Computed values

r²SCAN run on CdSiO3 in C2/c finished: energy above the convex hull = 21 meV/atom, cohesion energy = 5.20 eV per atom, crystallographic density Dx = 5.13 g/cc [lab value: CdSiO3 (orthorhombic): density = 4.93 g/cm³ (298 K)]
r²SCAN+rVV10 run on As2Te3O11 in P-1, (01-1) surface, top layer Te3O8, then 3 O finished: specific surface energy = 0.2 J/m2
r²SCAN with HSE06 band edges run on rock-salt MgSe in Fm-3m, Cu dopant on a Mg site, in the growth regime where the defect forms most readily (remark: further charges may be stable) finished: midgap formation energy = 0.52 eV
r²SCAN run on LaCu2Sn2 in P21/m finished: number of electrons in occupied 5d states per La atom = 2.3, normalized first moment of the occupied La 5d projected density of states about EF = -2.28 eV, number of electrons in occupied 4f states per La atom = 0.2, normalized first moment of the occupied La 4f projected density of states about EF = -1.59 eV, number of electrons in occupied 3d states per Cu atom = 9.7, normalized first moment of the occupied Cu 3d projected density of states about EF = -3.29 eV
r²SCAN run on SrZnAsO in P-3m1 finished: frequency of the strongest IR mode = 349 1/cm, absolute infrared intensity of the most intense band = 999 km/mol, total infrared absorption intensity = 2057 km/mol, highest LO frequency of the IR-active modes = 491 1/cm
r²SCAN+rVV10 run on La6AsP2S3 in C2/m finished: imaginary dielectric function ε2 (interband only) at 3 eV = 5.4, imaginary dielectric function ε2 (interband only) at 5 eV = 6.9
r²SCAN run on YCo2Ge2 in I4/mmm (remark: metallic, and in good metals electrons carry most of the heat) finished: Wiedemann–Franz estimate of κe at T = 300 K = 48 W/m·K, ratio of bulk to shear moduli (K/G) = 1.67, longitudinal wave velocity = 5.47 km/s, transverse acoustic velocity = 3.16 km/s, Debye sound velocity vD = 3.50 km/s, TD = 416 K, minimal lattice thermal conductivity (k_min) = 1.0 W/m·K [lab value: Debye temperature = 400 K (single crystal, calorimetric, relaxation calorimetry)]
HSE run on Cd3Ga2Cl8 in C2/m finished: computed bandgap = 3.6 eV